Calculations on Sc11Pt4Al9 in Cmmm, #65 with DFT (r2SCAN) yield an energy above hull of 5 meV/atom, a cohesive energy of 4.97 eV/atom, a states at Fermi level of 0.43 per eV per atom, an unenhanced Sommerfeld coefficient of 24.5 mJ/(mol K²), a density of 5.53 g/cm³ and a formation energy with spin-orbit coupling of -0.823 eV/atom.

Calculations on V6IrPt in Pm-3, #200 with DFT (r2SCAN) yield an energy above hull of 4 meV/atom, a cohesive energy of 5.63 eV/atom, a states at Fermi level of 0.99 per eV per atom, an unenhanced Sommerfeld coefficient of 18.64 mJ/(mol K²), a density of 10.61 g/cm³ and a formation energy with spin-orbit coupling of -0.534 eV/atom.

Calculations on SrPdAu4 in F-43m, #216 with DFT (r2SCAN) yield an energy above hull of 98 meV/atom, a cohesive energy of 3.70 eV/atom, a states at Fermi level of 0.22 per eV per atom, an unenhanced Sommerfeld coefficient of 3.06 mJ/(mol K²), a density of 13.55 g/cm³ and a formation energy with spin-orbit coupling of -0.440 eV/atom.

Calculations on Pt3AuZn8 in I4/mmm, #139 with DFT (r2SCAN) yield an energy above hull of 93 meV/atom, a cohesive energy of 3.04 eV/atom, a states at Fermi level of 0.30 per eV per atom, an unenhanced Sommerfeld coefficient of 8.4 mJ/(mol K²), a density of 10.37 g/cm³ and a formation energy with spin-orbit coupling of -0.332 eV/atom.

With PBEsol+DMFT, we obtain for Co3Sn4 in R-3m an electronic heat capacity coefficient γ of 26.348 mJ/(mol K²).

Calculations on Ag6GeO4(SeO4) in I41/amd, #141 with DFT (r2SCAN) yield an isochoric heat capacity (50 K) of 120 J/(mol K), an isochoric heat capacity (100 K) of 202 J/(mol K), an isochoric heat capacity (200 K) of 283 J/(mol K), an isochoric heat capacity (298 K) of 326 J/(mol K), an isochoric heat capacity (600 K) of 374 J/(mol K) and an isochoric heat capacity (1000 K) of 390 J/(mol K).

With r2SCAN+rVV10, quasi-harmonic to first order, at constant pressure, with the electrons' part, if any, we obtain for Te4O9 in R-3, #148 a heat capacity at constant pressure at 300 K by r2SCAN of 248 J/(mol K).

Calculations on BeCd2S2Se in Imm2 with PET-OMAD-S (machine-learned potential) yield a lowest optical phonon at the zone centre (negative if imaginary) of 47.47 cm⁻¹, a mean linear thermal expansion coefficient at 300 K of 5.652 10⁻⁶/K, a mean Grüneisen parameter at 300 K of 0.644, a heat capacity at constant pressure at 300 K of 134.46 J/(mol K) and an entropy at 298.15 K of 192.36 J/(mol K).

Calculations on Ag5S2F2 in C2/m with DFT (r2SCAN) yield an energy above hull of 13 meV/atom, a cohesive energy of 3.04 eV/atom, a states at Fermi level of 0.19 per eV per atom, an unenhanced Sommerfeld coefficient of 4.05 mJ/(mol K²) and a density of 6.55 g/cm³.

With r2SCAN+rVV10, we obtain for CuBr3 in P-1, #2 an energy above hull of 62 meV/atom, a cohesive energy of 2.40 eV/atom, a states at Fermi level of 0.19 per eV per atom, an unenhanced Sommerfeld coefficient of 1.76 mJ/(mol K²) and a density of 4.73 g/cm³.

With a learned potential, harmonic, at constant volume, without any electrons' part, on a structure that the potential relaxed and DFT didn't, we obtain for tantalum mononitride (TaN) in P-62m, #189 a harmonic heat capacity at 298 K by a learned potential of 35.4 J/(mol K). As measured, TaN (P-62m) has a heat capacity of 41 J/(mol K) (ε, hexagonal).

With PBEsol+DMFT, we obtain for TiVS4 in P2/m (on the lattice of HfVS4) an electronic heat capacity coefficient γ of 30.108 mJ/(mol K²).

Calculations on ThAgPO in P4/nmm, #129 with DFT (r2SCAN) yield a vibrational entropy (50 K) of 15.6 J/(mol K), a vibrational entropy (100 K) of 44.0 J/(mol K), a vibrational entropy (200 K) of 92.0 J/(mol K), a vibrational entropy (298 K) of 126.0 J/(mol K), a vibrational entropy (600 K) of 192.0 J/(mol K) and a vibrational entropy (1000 K) of 242.0 J/(mol K).

Calculations on Y3Ni2Sn7 in Cmmm with DFT (r2SCAN) yield an energy above hull of 55 meV/atom, a cohesive energy of 4.22 eV/atom, a states at Fermi level of 0.30 per eV per atom, an unenhanced Sommerfeld coefficient of 8.4 mJ/(mol K²), a density of 7.27 g/cm³ and a formation energy with spin-orbit coupling of -0.507 eV/atom.

With PBEsol+DMFT, we obtain for RhAl3 in P63/mmc, #194 an electronic heat capacity coefficient γ of 1.728 mJ/(mol K²).

Calculations on Sr2Rh5Zn12 in R-3m with DFT (r2SCAN) yield an energy above hull of 66 meV/atom, a cohesive energy of 2.89 eV/atom, a states at Fermi level of 0.67 per eV per atom, an unenhanced Sommerfeld coefficient of 30.0 mJ/(mol K²) and a density of 7.80 g/cm³.

Calculations on L12 Ni3Sn in Pm-3m with PBEsol+DMFT yield an electronic heat capacity coefficient γ of 9.136 mJ/(mol K²). In the lab, Ni3Sn (P63/mmc) shows a Sommerfeld coefficient of 9 mJ/(mol K²) (from the heat capacity, on a polycrystal).

With DFT (r2SCAN), we obtain for Pd23Pt6Sb in I4/mmm, #139 an energy above hull of 85 meV/atom, a cohesive energy of 4.36 eV/atom, a states at Fermi level of 1.24 per eV per atom, an unenhanced Sommerfeld coefficient of 87.6 mJ/(mol K²), a density of 13.13 g/cm³ and a formation energy with spin-orbit coupling of -0.002 eV/atom.

With DFT (r2SCAN), we obtain for dicobalt germanide (Co2Ge) in P4/nmm, #129 an energy above hull of 145 meV/atom, a cohesive energy of 4.37 eV/atom, a states at Fermi level of 0.70 per eV per atom, an unenhanced Sommerfeld coefficient of 4.98 mJ/(mol K²) and a density of 8.61 g/cm³. In the lab, Co2Ge (hexagonal, P63/mmc) shows a density of 8.91 g/cm³.

Calculations on Fe3NiPd12 in P4/mmm, #123 with DFT (r2SCAN) yield an energy above hull of 32 meV/atom, a cohesive energy of 4.35 eV/atom, a states at Fermi level of 0.68 per eV per atom, an unenhanced Sommerfeld coefficient of 25.8 mJ/(mol K²) and a density of 10.89 g/cm³.

With PBEsol+DMFT, we obtain for Cu3Co4Si in I4/mmm an electronic heat capacity coefficient γ of 75.856 mJ/(mol K²).

With DFT (r2SCAN), we obtain for ZrFeP in Pnma, #62 a specific heat at 300 K of 0.387 J/(g K) and an electrons part of heat capacity of 0.9 J/(mol K).

Calculations on Ta2Te in P4/nmm, #129 with r2SCAN+rVV10 yield an energy above hull of 2 meV/atom, a cohesive energy of 6.65 eV/atom, a states at Fermi level of 0.82 per eV per atom, an unenhanced Sommerfeld coefficient of 5.76 mJ/(mol K²), a density of 12.58 g/cm³ and a formation energy with spin-orbit coupling of -0.261 eV/atom.

Calculations on CrAl in Fd-3m, #227 with PBEsol+DMFT yield an electronic heat capacity coefficient γ of 1.296 mJ/(mol K²).

Calculations on MgSnF6 in R-3 (element: Sn) with r2SCAN, harmonic, at constant volume yield a harmonic heat capacity at 298 K by r2SCAN of 162.4 J/(mol K).

With PBEsol+DMFT, we obtain for β-molybdenum diboride (MoB2) an electronic heat capacity coefficient γ of 2.382 mJ/(mol K²). As measured, MoB2 (phase not stated) has a Sommerfeld coefficient of 3.39 mJ/(mol K²).

With DFT (r2SCAN), we obtain for Ba3SmIr2O9 in P63/mmc an energy above hull of 0.0 meV/atom, a states at Fermi level of 0.28 per eV per atom, an unenhanced Sommerfeld coefficient of 10.1 mJ/(mol K²), a density of 8.09 g/cm³, a net moment without 4f moments of 0.96 μB per formula unit and a formation energy with spin-orbit coupling of -2.336 eV/atom.

With DFT (r2SCAN), we obtain for Ba6Au5Sn in Immm, #71 an energy above hull of 44 meV/atom, a cohesive energy of 3.47 eV/atom, a states at Fermi level of 0.75 per eV per atom, an unenhanced Sommerfeld coefficient of 21.1 mJ/(mol K²), a density of 8.10 g/cm³ and a formation energy with spin-orbit coupling of -0.738 eV/atom.

With r2SCAN+rVV10, we obtain for a-Te21.6O69.2W7.7Zr1.5 (remark: a learned potential made the glass) a vibrational entropy at 300 K of 2.75 k_B per atom and a zero-point energy of 66.0 meV/atom.

Calculations on TiAlO3 in R-3 with PBEsol+DMFT yield an electronic heat capacity coefficient γ of 22.935 mJ/(mol K²).

With r2SCAN, harmonic, we obtain for Sc3TiN4 in Pm-3m, #221 (element: Ti) a ratio of the lowest phonon gap's upper edge to its lower (1 if there is no gap) by r2SCAN of 1, a zero-point energy by r2SCAN of 72.3 meV per atom, a vibrational entropy at 298 K by r2SCAN of 120.0 J/(mol K), a mean frequency of Ti's vibrations by r2SCAN of 224 cm⁻¹, a mean force constant of Ti by r2SCAN of 165 N/m and a root-mean-square displacement of Ti along one axis at 0 K by r2SCAN of 0.0421 Å.

With DFT (r2SCAN), we obtain for Ti2PdIn in P21/m an energy above hull of 0.0 meV/atom, a cohesive energy of 4.41 eV/atom, a states at Fermi level of 0.54 per eV per atom, an unenhanced Sommerfeld coefficient of 5.08 mJ/(mol K²) and a density of 7.59 g/cm³.